Computed values

hexagonal cesium magnesium chloride [P63/mmc, no. 194] was studied in DFT-LDA, where its calculated lowest direct bandgap equals 5.433 eV. As measured, it has a band gap of 8.5 eV.
Within optB86b-vdW, HgPtO [R3m, no. 160] is found to have a magnetic moment per atom of 0.00 μ_B/atom.
Within r2SCAN, of the electrons alone, at long wavelengths, NaAuS [Cmcm] is found to have a linear birefringence of 0.589 and an optical index n of 2.281.
rutile iridium oxide (at 1.5 GPa) was studied in PBEsol+SOC, where its density of states within about 0.2 eV of the Fermi energy equals 0.449 states/eV per atom.
Within r2SCAN meta-GGA, Rb2GeIBr3 [Cm, no. 8] (remark: without LO-TO splitting) is found to have a highest phonon wavenumber at q = 0 (without LO–TO splitting) of 135 cm-1.
Hf3C2N [I4/mmm, no. 139] was studied in DFT (PBEsol), where its wavenumber of the lowest-lying optical phonon at the Brillouin zone centre (negative if imaginary) equals 136.7 cm-1.
In2AlAs2Sb [I-4m2, no. 119] was studied in MACE-MPA-0 (machine-learned potential) (remark: without LO-TO splitting), where its highest phonon wavenumber at q = 0 (without LO–TO splitting) equals 308 cm-1.
Within r2SCANh, Li2Mg3Zn2P4 [P-42m, no. 111] is found to have a calculated E_gap of 0.42 eV.
In2AlP2As [I-4m2, no. 119] was studied in DFT (PBEsol), where its mass density equals 4.456 g/cm³, its average nearest-neighbour interatomic distance equals 2.484 Å, its unit-cell parameter a equals 4.104 Å, its c lattice constant equals 17.41 Å and its average of the 4 shortest interatomic distances from the Al site equals 2.405 Å.
Co2PtBe2 [I4/mmm, no. 139] (transition: Curie) was studied in r2SCAN disordered spins, where its MFA Curie temperature from disordered spin configurations equals 1497 K.
Within r2SCAN+rVV10, Tl2HgSnSe4 [I-42m] (remark: without LO-TO splitting) is found to have a highest phonon wavenumber at q = 0 (without LO–TO splitting) of 237 cm-1.
Within HSE06@PBE, In6Ga2Te3Se5 [Pm, no. 6] (-2% biaxial strain in the (001) plane) is found to have a calculated E_gap of 0.96 eV.
La4Pt3Ge4 [Cm] was studied in r2SCAN meta-GGA, where its volume equals 24.7 Å^3/atom.
YCuTe2 [P63mc, no. 186] (temperature: 300, doping: 20) was studied in a constant relaxation time in r2SCAN with spin-orbit coupling, where its CRTA Seebeck coefficient α at an n-type carrier density of 10²⁰ cm⁻³ and 300 K equals -179 μV/K and its constant-relaxation-time thermoelectric power for 10²⁰ holes/cm³ at 300 K equals 75 μV/K.
AlBN2 [R3m, no. 160] was studied in GW (G0W0 from PBE), where its calculated lowest direct bandgap equals 5.504 eV.
BaSrTiO4 [I4mm, no. 107] was studied in HSE06 hybrid DFT, where its magnetic moment per atom equals 0.00 μ_B/atom.